Simulation summary

tetragonal ThTc2Si2 (I4/mmm) by r²SCAN -> resistivity at 300 K 39.2 μΩ cm
hexagonal Nb2AlC (P6_3/mmc), in the Nb2SC lattice by PBEsol -> resistivity at 300 K 16.7 μΩ cm [lab value: unstrained Nb2AlC (211 MAX phase, P63/mmc): resistivity 39 μΩ cm (300 K)]
rhombohedral Mg3In (R-3m) by r²SCAN -> resistivity at 300 K 10.5 μΩ cm
orthorhombic LiRh3 (Imm2) by PBEsol -> resistivity at 300 K 11.4 μΩ cm
tetragonal PtAg (I4_1/amd) by PBEsol -> resistivity at 300 K 12.0 μΩ cm
AlB2-type scandium diboride by r²SCAN -> resistivity at 300 K 8.7 μΩ cm [lab value: resistivity 15 μΩ cm (295 K)]
L12 scandium trialuminide, +0.8% biaxial strain parallel to (111) by PBEsol -> resistivity at 300 K 6.8 μΩ cm
CsCl-type TaW, 1/1 SL by PBEsol -> resistivity at 300 K 5.8 μΩ cm
ZrGa3 (I4/mmm) by PBEsol -> resistivity at 300 K 13.1 μΩ cm
anti-CdI2-type tantalum hemicarbide by PBEsol -> resistivity at 300 K 14.8 μΩ cm [lab value: resistivity 49 μΩ cm (293 K)]
hcp lithium (P6_3/mmc) by r²SCAN -> resistivity at 300 K 9.1 μΩ cm [lab value: Li (Im-3m): resistivity 9.32 μΩ cm (295 K, ideal, residual resistivity subtracted)]
tetragonal TiRu2Ga (P4/mmm) by PBEsol -> resistivity at 300 K 13.5 μΩ cm
hexagonal Mg6CdIn (P-6m2) by r²SCAN -> resistivity at 300 K 9.1 μΩ cm
hexagonal YAuSn (P6_3mc) by r²SCAN -> resistivity at 300 K 49.7 μΩ cm
CsCl-type ruthenium aluminide by PBEsol -> resistivity at 300 K 6.5 μΩ cm [lab value: resistivity 14.3 μΩ cm (polycrystal, 300 K, van der Pauw)]
tetragonal TiTaC2 (I4_1/amd) by PBEsol -> resistivity at 300 K 14.9 μΩ cm
tetragonal Mg2Rh3Al2 (I4/mmm) by r²SCAN -> resistivity at 300 K 3.2 μΩ cm
bct indium, ε = +2.4% along [100], all other strain components zero by PBEsol -> resistivity at 300 K 9.2 μΩ cm [lab value: unstrained In (I4/mmm): resistivity 8.4 μΩ cm (273 K, pure, annealed)]
C15 Pt2La by r²SCAN -> resistivity at 300 K 26.6 μΩ cm
rhombohedral palladium monotelluride (R-3m) by r²SCAN -> resistivity at 300 K 20.0 μΩ cm [lab value: PdTe (NiAs-type hexagonal, P63/mmc): resistivity 61.7 μΩ cm (single crystal, 300 K, four-probe resistivity)]
B2 ScCu by PBEsol -> resistivity at 300 K 21.6 μΩ cm
orthorhombic tungsten diboride (Pmmn) by PBEsol -> resistivity at 300 K 9.3 μΩ cm [lab value: WB2 (P63/mmc): resistivity 23.49 μΩ cm (polycrystal, 295 K, four-point probe)]
fluorite-type platinum dialuminide (Fm-3m) by PBEsol -> resistivity at 300 K 6.8 μΩ cm
CsCl-type LuAu, -1.5% biaxial strain parallel to (001) by r²SCAN -> resistivity at 300 K 17.6 μΩ cm